1. Co3 Si4 W1 [R3, No. 146]: PET-OMat-S (machine-learned potential) (remark: without LO-TO splitting) top zone-centre optical mode 438 cm^-1
2. As2 Ga5 N2 P1 [R3m, No. 160]: GGA-PBEsol enthalpy of formation -0.15 eV atom⁻¹
3. Al3 Mo2 [Fdd2, No. 43], same cell size and shape as Nb$_{2}$Al$_{3}$: GGA-PBEsol DOS within ~0.2 eV of E$_{F}$ 0.781 states/eV per atom
4. Ba4 Ga4 Se12 Sn1 [P$\bar{4}$2$_{1}$c, No. 114]: r²SCAN+rVV10 average partial charge on barium by Bader partitioning 1.49 e, average partial charge on gallium by Bader partitioning 1.06 e, average partial charge on tin by Bader partitioning 1.29 e, average partial charge on selenium by Bader partitioning -0.96 e
5. Ge1 Hf1 O4 [Cmmm, No. 65]: r²SCAN atomic volume 10.9 A^3/atom [experiment: Ge1 Hf1 O4 (I41/a): volume = 10.34 Å³/atom (diffraction)]
6. Br1 H1 I1 Rb1 [Pm, No. 6]: r²SCAN+rVV10 m$_{e}$* (2° from [101]) 0.19 mₑ, electron effective mass along b 0.68 mₑ, m$_{e}$* (2° from [10$\bar{1}$]) 0.98 mₑ
7. S10 Sn4 Zr1 [C2/m, No. 12], 2D form, thickness of 2 layers: r²SCAN+D3(BJ) cleavage energy E$_{cl}$ 0.32 J m⁻²
8. (111)-oriented Ca1 Ge2 Pd1 surface [Cmcm, No. 63]: r²SCAN surface formation energy 0.83 J m⁻²